{"formula": "LaRh3Ga2", "sg": "P6/mmm", "xc": "PBEsol", "density [g/cm³]": 9.48, "states at Fermi level [per eV per atom]": 0.57}
{"formula": "NaNi2O4", "sg": "R-3m", "xc": "HSE06", "band gap by HSE06 [eV]": 1.55}
{"formula": "Cu2ZnBr4", "sg": "P-42m", "xc": "r²SCAN, of the electrons alone", "refractive index": 2.057, "birefringence": 0.009}
{"formula": "schafarzikite-type zinc antimonite", "xc": "r²SCAN+rVV10", "formation energy [eV/atom]": -1.52}
{"formula": "LiAgMgS2", "sg": "#156", "xc": "r²SCAN", "density [g/cm³]": 3.63, "energy above competing phases [meV/atom]": 100, "cohesive energy [eV/atom]": 3.48}
{"formula": "Pt2InAs", "sg": "#187", "xc": "PBEsol", "resistivity at 300 K [μΩ cm]": 18.7}
{"formula": "β-brass (CuZn)", "sg": "#221", "xc": "r²SCAN", "density of states within about 0.2 eV of the Fermi level [states/eV per atom]": 0.236, "mean Fermi velocity [10⁵ m/s]": 14.01, "Drude plasma energy (mean over directions) [eV]": 9.886, "resistivity times mean free path, ρλ (mean over directions) [10⁻¹⁶ Ω m²]": 7.111}
{"formula": "Ag(BF4)F", "sg": "#85", "xc": "r²SCAN", "largest atomic moment [μB]": 0.39, "magnetisation [T]": 0.00, "lead of parallel spins over the best other order [meV per magnetic atom]": -34}
{"formula": "Lu3GaO6", "sg": "#14", "xc": "r²SCAN", "density [g/cm³]": 9.66, "energy above competing phases [meV/atom]": 94, "cohesive energy [eV/atom]": 6.63}
{"formula": "HfTi2O6", "sg": "#5", "case": "shear strain of +4.5% between the [010] and [100] directions", "xc": "PBEsol", "mean distance to the nearest neighbour [Å]": 1.821, "shortest distance from O to its first shell of neighbours [Å]": 1.801, "longest distance from O to its first shell of neighbours [Å]": 1.952}
{"formula": "K2P2S6", "sg": "#71", "xc": "r²SCAN+rVV10 with independent particles and HSE06's gap, at long wavelengths", "long-wave birefringence by independent particles": 0.208, "long-wave refractive index by independent particles": 2.11}
{"formula": "SrCaZr2O6", "sg": "#31", "xc": "r²SCAN", "volume [Å³/atom]": 13.4}
{"formula": "Ba2LaP2", "sg": "#164", "xc": "optB86b-vdW", "formation energy [eV/atom]": -1.16}
{"formula": "LaRh2B2", "sg": "Fddd", "case": "(111) surface", "xc": "PET-MAD, on a structure that it relaxed and DFT didn't", "adsorption energy of C by a learned potential, which relaxed the structure [eV]": 1.83}
{"formula": "SnGeO4", "sg": "#65", "xc": "LDA", "remark": "doubtful: it includes the strain energy of another functional's geometry", "formation energy [eV/atom]": -1.99}
{"formula": "potassium iodide (KI)", "sg": "#221", "experiment": "KI (Fm-3m): volume = 44.09 Å³/atom (diffraction)", "xc": "SCAN", "volume [Å³/atom]": 38.8}
{"formula": "HgZnS2", "sg": "#156", "xc": "PBEsol", "hole mass (harmonic mean over directions) [m_e]": 0.160, "shear modulus (Hill average) [GPa]": 22.12, "Young's modulus (Hill average) [GPa]": 59.73, "elastic constant C11 [GPa]": 90.38, "elastic constant C12 [GPa]": 50.63}
{"formula": "CuV2O6", "sg": "P-1", "case": "-1.5% biaxial strain in the (010) plane", "xc": "PBE", "magnetic moment [μB/atom]": 0.11}
{"formula": "InGaSSe", "sg": "R3m", "case": "+3% uniaxial strain along [11-20]", "xc": "GW (G₀W₀@PBEsol)", "computed smallest direct gap [eV]": 1.397}
{"formula": "InGaS3", "sg": "#36", "experiment": "InGaS3 (P61): band gap = 2.73 eV (imaging spectroscopic ellipsometry)", "xc": "HSE06+D3", "computed least direct gap [eV]": 2.99, "density [g/cm³]": 4.34, "energy above competing phases [meV/atom]": -11}
{"formula": "copper (Cu)", "case": "biaxially strained by -2.25% in the (001) plane", "experiment": "unstrained Cu (Fm-3m): plasma energy = 9.3 eV (optical constants), plasma energy = 8.76 eV (Drude fit to optical data), plasma energy = 8.8 eV (by fitting optical data)", "xc": "LDA", "density of states within about 0.2 eV of the Fermi level [states/eV per atom]": 0.276, "mean Fermi velocity [10⁵ m/s]": 11.52, "Drude plasma energy (mean over directions) [eV]": 9.531, "Drude plasma energy (in the basal plane) [eV]": 9.517, "Drude plasma energy (along c) [eV]": 9.558, "resistivity times mean free path, ρλ (mean over directions) [10⁻¹⁶ Ω m²]": 6.273}
{"formula": "TiNb2B2", "sg": "#127", "xc": "linear response in PBEsol", "electron-phonon coupling λ": 0.39}
{"formula": "ScCoSn", "sg": "Pnma", "xc": "r²SCAN, from the Fermi surface", "mean plasma frequency [eV]": 3.93}
{"formula": "BaPd2In2", "sg": "#129", "case": "wavelength: 532, thickness: 10", "xc": "PBEsol, from the optical spectrum", "plasma energy of the free electrons [eV]": 4.42}